Computed values

Rh1 Si2 Ti2 (C2/m); DFT-r2SCAN; shortest Rh–Si distance: 2.30 angstrom; shortest Ti–Si distance: 2.59 angstrom
C5H7ClN2NiO4 (Pna21); r2SCAN+rVV10; number of electrons in occupied 2p states per N atom: 3.2; occupied N 2p band centre relative to the VBM: -5.40 eV; number of electrons in occupied 1s states per H atom: 0.5; occupied H 1s band centre relative to the VBM: -7.10 eV; number of electrons in occupied 3p states per Cl atom: 5.6; occupied Cl 3p band centre relative to the VBM: -1.96 eV
Cu1 Li1 O12 V4 (C2); DFT-r2SCAN; magnetization: 0.10 T
4H-SiC (P63mc), Mg-vacancy pair (Mg_{Si}–V_{Si}); DFT-HSE06 (remark: Mg_Si–v_Si(0) can rearrange into a lower defect; Mg_Si–v_Si can rearrange into a lower defect); (+/0) defect level above the top of the valence band: 0.33 eV; (+/0) defect level below the bottom of the conduction band: 2.81 eV
In1 Pd2 Zn3 (P6/mmm); DFT-r2SCAN; small-sphere absorption in water over the 400–700 nm range: 21 μm²/μm³; small-sphere absorption in water over the 700–1350 nm range: 5.6 μm²/μm³
Nb1 O6 Ta1 Zn1 (P21212); DFT-r2SCAN; energy above hull (E_hull): 0.0 meV per atom; atomisation energy per atom: 6.38 eV atom⁻¹; ρ: 7.06 g/cc; heat of formation with spin-orbit effects included: -2.720 eV atom⁻¹
Ba4 La3 Te8 Y1 (R-3m); r2SCAN+rVV10; electronic density of states N(E_F) with SO coupling: 0.48 per eV per atom
In1 N3 O9 (Cc), holes in the valence band; HSE06+SOC (remark: The holes are so heavy that they may hop rather than move in bands, which the calculation assumes); thermopower at 300 K for a doping level of 1e+18 cm⁻³: 738 uV/K; thermopower at 300 K for a doping level of 1e+19 cm⁻³: 540 uV/K; thermopower at 300 K for a doping level of 1e+20 cm⁻³: 341 uV/K; thermopower at 300 K for a doping level of 1e+21 cm⁻³: 131 uV/K
hexagonal CdSe(10-10) covered by hexagonal AlN(10-10); r2SCAN+rVV10 with HSE06 band edges; ΔE_v (AlN relative to CdSe): -1.32 eV; ΔE_c (AlN relative to CdSe): 2.87 eV
Ag1 H6 Ir1 Pb1 (P3m1); DFT-PBEsol; formation energy per atom: 0.05 eV atom⁻¹
Bi1 Cl3 (Pnma); r2SCAN+rVV10; formation energy per atom: -1.22 eV atom⁻¹; vs experimental value: Bi1 Cl3 (phase not stated): formation enthalpy -379.1 kJ/mol (298 K)
Ti2FeCo3 (R-3m); r2SCAN+SOC; local orbital moment on Co for spin quantisation along the c axis: 0.079 Bohr magnetons; Fe orbital moment for magnetization along the a axis: 0.048 Bohr magnetons; Co orbital moment for magnetization along the a axis: 0.077 Bohr magnetons
Ga1 In2 Nb5 (I4/mcm); DFT-r2SCAN; bulk modulus B_0: 158 GPa
As2 Pd8 S1 (C2/m); DFT-HSE06; theoretical band gap: 0.00 eV
F8 Na2 Ni1 Rh1 (Cmmm); r2SCAN+U; formation energy per atom: -2.31 eV atom⁻¹
D024 HfPd3 (P63/mmc); r2SCAN+SOC (remark: The undoped crystal's own electrons and holes change the coefficient by 10 μV/K or more up to 10²¹ per cm³ at 300 K, up to 10²¹ at 600 K and up to 10²¹ at 900 K, and the second set's often at heavier doping and lower temperature too. Those values hang on the overlap, and on giving electrons and holes the same relaxation time. HSE06 gives these bands no gap); a-axis electrical conductivity per relaxation time σ/τ of the undoped material at 300 K: 140 ×10¹⁸ per Ω m s; a-axis electrical conductivity per relaxation time σ/τ of the undoped material at 600 K: 140 ×10¹⁸ per Ω m s; a-axis electrical conductivity per relaxation time σ/τ of the undoped material at 900 K: 140 ×10¹⁸ per Ω m s; relaxation-time-normalized electrical conductivity of the undoped crystal parallel to the c axis at 300 K: 190 ×10¹⁸ per Ω m s; relaxation-time-normalized electrical conductivity of the undoped crystal parallel to the c axis at 600 K: 190 ×10¹⁸ per Ω m s; relaxation-time-normalized electrical conductivity of the undoped crystal parallel to the c axis at 900 K: 190 ×10¹⁸ per Ω m s
Ag2CrVSe4 (Cm); r2SCAN+rVV10; V/N: 20.8 Å3/atom
NaSb3O4Cl2 (Amm2); r2SCAN+rVV10; formation energy per atom: -1.56 eV atom⁻¹
Ba1 Ta3 Zn5 (P-3m1); DFT-r2SCAN; ρ: 8.70 g/cc; energy relative to competing phases: 40 meV per atom; atomisation energy per atom: 3.83 eV atom⁻¹; density of states at the Fermi energy: 0.49 per eV per atom
Co2 Mg2 Y1 (I4/mmm); MACE-MPA-0 (machine-learned potential); lowest optical-branch frequency at the BZ center (negative for an imaginary mode): 103.4 cm⁻¹
Mg1 S3 Sr2 (P-3m1); DFT-PBEsol; lowest optical-branch frequency at the BZ center (negative for an imaginary mode): 90.99 cm⁻¹; average high-frequency dielectric constant: 5.235; mean phonon thermal conductivity κ_ph at a temperature of 300 K: 3.328 W/(m·K); phonon thermal conductivity κ_ph in the plane normal to c at 300 K: 3.205 W/(m·K); lattice thermal conductivity κ_L along c at 300 K: 3.574 W/(m·K); isotropic average of the lattice thermal conductivity tensor at 300 K in the absence of isotopic disorder: 3.349 W/(m·K)
Al2 Cr1 Ni9 (P4/mmm); DFT-r2SCAN; perceptual lightness L*: 86; CIELAB red-green coordinate a*: 0.00; CIELAB b* (+ yellow, − blue): 3; CIELAB chroma: 3
Ir1 Nb1 S4 (Pmn21); r2SCAN+rVV10; mean Ir Bader volume: 15.0 Å3; mean Nb Bader volume: 11.5 Å3; mean S Bader volume: 22.3 Å3
Al2 Cs3 Sb3 (P21/m), Al vacancy; r2SCAN+rVV10 with HSE06 band edges (remark: further charges may be stable); zero-phonon line for hole capture in charge state 0: 0.81 eV; lattice reorganization energy λ (h⁺ capture, initial q = 0): 0.38 eV; average phonon energy for hole capture in charge state 0: 16 meV; S (Huang–Rhys, lower bound) for h⁺ capture at q = 0: 24.4; classical energy barrier for hole capture by multiphonon emission at charge 0: 0.12 eV; luminescence peak if a centre of charge 0 captures a hole radiatively: 0.43 eV
O3 Pb1 S1 (Pnma); DFT-r2SCAN; V/N: 14.8 Å3/atom; vs experimental value: O3 Pb1 S1 (P21/m): volume 14.77 Å³/atom (diffraction)
α-NaFeO2 (R-3m), at 300 K; r2SCAN+U; lattice thermal conductivity: 12 W/(m·K); isotopically pure lattice thermal conductivity: 12 W/(m·K); phonon thermal conductivity κ_ph in grains of size 100 nm: 8.4 W/(m·K); lattice thermal diffusivity α_L: 3.7 mm²/s; C_V per unit volume: 3.14 MJ/(m³ K); anharmonic phonon linewidth as a percentage of phonon frequency (weighted by heat capacity): 2.4
C1 La6 Rh3 (P21/c); DFT-r2SCAN; plasma energy: 1.95 eV; r.m.s. Fermi speed: 2.41 ×10⁵ m/s; ρ·λ: 32.9 ×10⁻¹⁶ Ω m²; smallest principal plasma frequency: 1.75 eV; highest plasma frequency ω_p in any direction: 2.23 eV; best-axis ρλ: 25.8 ×10⁻¹⁶ Ω m²
NaGaO2 (R-3m); DFT-HSE06 (remark: without LO-TO splitting); ω_max(Γ): 586 cm⁻¹
Ac5 O12 Ru2 (C2/m); DFT-r2SCAN; magnetic moment per atom: 0.00 μB/atom
a-GeSiSbTeSe (atomic ratio Ge:Si:Sb:Te:Se = 21:12:19:38.4:9.6); a learned potential; mass density: 5.032 g/cc; number of atoms per unit volume: 30.814 atoms/nm³; mean coordination number: 3.003
Cu5 Ta1 (P-62m); rev-vdW-DF2; formation energy per atom: 0.08 eV atom⁻¹
Fe1 Mn3 Sc2 (R-3m); SevenNet-0 (machine-learned potential); formation energy per atom: -0.22 eV atom⁻¹